First-principles data

At the SevenNet-0+D3(BJ) (machine-learned potential) level, ZnCaOSe (P6<sub>3</sub>mc) shows a lowest zone-center optical phonon frequency (negative if imaginary) of 55.86 cm⁻¹. At the r2SCAN+rVV10 and r2SCAN level, In<sub>7</sub>AlP<sub>8</sub> (indium aluminum phosphide) (F-43m) shows a frequency of the most intense Raman mode of 305 cm⁻¹, a percent area of the most intense Raman band of 45, a Raman scattering efficiency of the most intense mode of 710 ×10⁻⁹ per cm per sr, a Raman scattering efficiency integrated over the whole spectrum of 1600 ×10⁻⁹ per cm per sr and a mean optical dielectric constant of 9.20. At the r2SCAN meta-GGA level, the Ru-Ag-Ga compound Ru<sub>4</sub>AgGa<sub>5</sub> (P4/mmm) shows a formation energy per atom of -0.3 eV atom⁻¹. At the r2SCAN meta-GGA level, Ba3ScRhO6 (R-3c) shows a mean on-site interatomic force constant (IFC) for Ba of 114 N/m, a mean on-site interatomic force constant (IFC) for Sc of 247 N/m, a mean on-site interatomic force constant (IFC) for Rh of 463 N/m and a mean on-site interatomic force constant (IFC) for O of 149 N/m. According to HSE06 hybrid DFT, RbTiTe<sub>2</sub> (rubidium titanium telluride) (C2/c) has a calculated direct band gap of 1.98 eV and a calculated band gap including spin-orbit coupling of 1.91 eV. At the r2SCAN+rVV10 and r2SCAN level, Zn<sub>5</sub>Te<sub>4</sub>Se (P3m1) shows an elastic constant C<sub>11</sub> of 89.9 GPa, an elastic constant C<sub>12</sub> of 40.5 GPa, an elastic constant C<sub>13</sub> of 29.9 GPa, an elastic constant C<sub>33</sub> of 109 GPa, an elastic constant C<sub>44</sub> of 20.6 GPa and an elastic constant C<sub>14</sub> of 0.3 GPa. At the PET-MAD-S 1.6 (machine-learned potential) level, Pb<sub>2</sub>MoWO<sub>8</sub> (lead molybdenum tungsten oxide) (I-4) shows an elastic stiffness constant C<sub>44</sub> of 22.34 GPa, a Hill-averaged Poisson ratio of 0.356, an aggregate compressional wave velocity V<sub>P</sub> of 3.682 km s⁻¹, a S-wave velocity of the polycrystalline material of 1.739 km s⁻¹ and a θ<sub>D</sub> from the mean sound velocity of 236.6 K. According to MACE-MPA-0 (machine-learned potential), GeCr<sub>2</sub>VS<sub>6</sub> (R3) has an atomic volume of 18 Å^3/atom. According to r2SCAN+rVV10, the La-Ni-Zn compound La<sub>2</sub>Ni<sub>2</sub>Zn (Immm) has a magnetic moment per atom of 0.0 μB per atom. At the r2SCAN meta-GGA level, the 193Ir Mössbauer spectrum of MgTiIrGa (F-43m) shows an Ir isomer shift δ (vs. Ir metal) of 1.24 mm/s and an Ir Mössbauer ΔE<sub>Q</sub> of 0.00 mm/s. According to r2SCAN meta-GGA, Ba<sub>2</sub>ScSnO<sub>6</sub> (barium scandium tin oxide) (Fm-3m) has a saturation magnetisation μ_0M_s of 0.081 T and a degree of spin polarisation at the Fermi energy of -99 %. At the HISS level, MgHg4S4Se (R3m) (+0.8% biaxial strain in the (0001) plane) shows an atomic volume of 26 Å^3/atom. At the r2SCAN+U level, MnNb2O6 (Pbcn) (at 300 K) shows a 3rd-order/2nd-order force ratio in percent for thermal displacements with classical statistics of 15, a percent of heat-carrying phonon scattering due to four-phonon processes of 4 and a coherence contribution to lattice thermal conductivity in percent of 12. At the r2SCAN+U level, Mn<sub>2</sub>ZrF<sub>8</sub> (manganese zirconium fluoride) (C2/m) shows a mean-field transition temperature T<sub>MF</sub> of 22 K, an asymptotic Curie temperature of -9.8 K, a spin-wave bandwidth of 2.8 meV and a highest magnon speed of 0.89 km s⁻¹. In the lab, Zn0.75Mg0.25S (alloy, P63mc) shows a band gap of 3.95 eV (film, 300 K, optical transmission). According to HSE06 hybrid DFT, MgZn<sub>3</sub>S<sub>4</sub> (magnesium zinc sulfide) (C2) has a calculated direct band gap of 3.20 eV. At the r2SCAN meta-GGA level, Ba6Sc2Al4O15 (P2/c) shows a formation energy relative to the convex hull of 0.0 meV atom⁻¹, a crystal binding energy relative to isolated atoms of 6.18 eV atom⁻¹ and a theoretical density of 5.19 g/cc.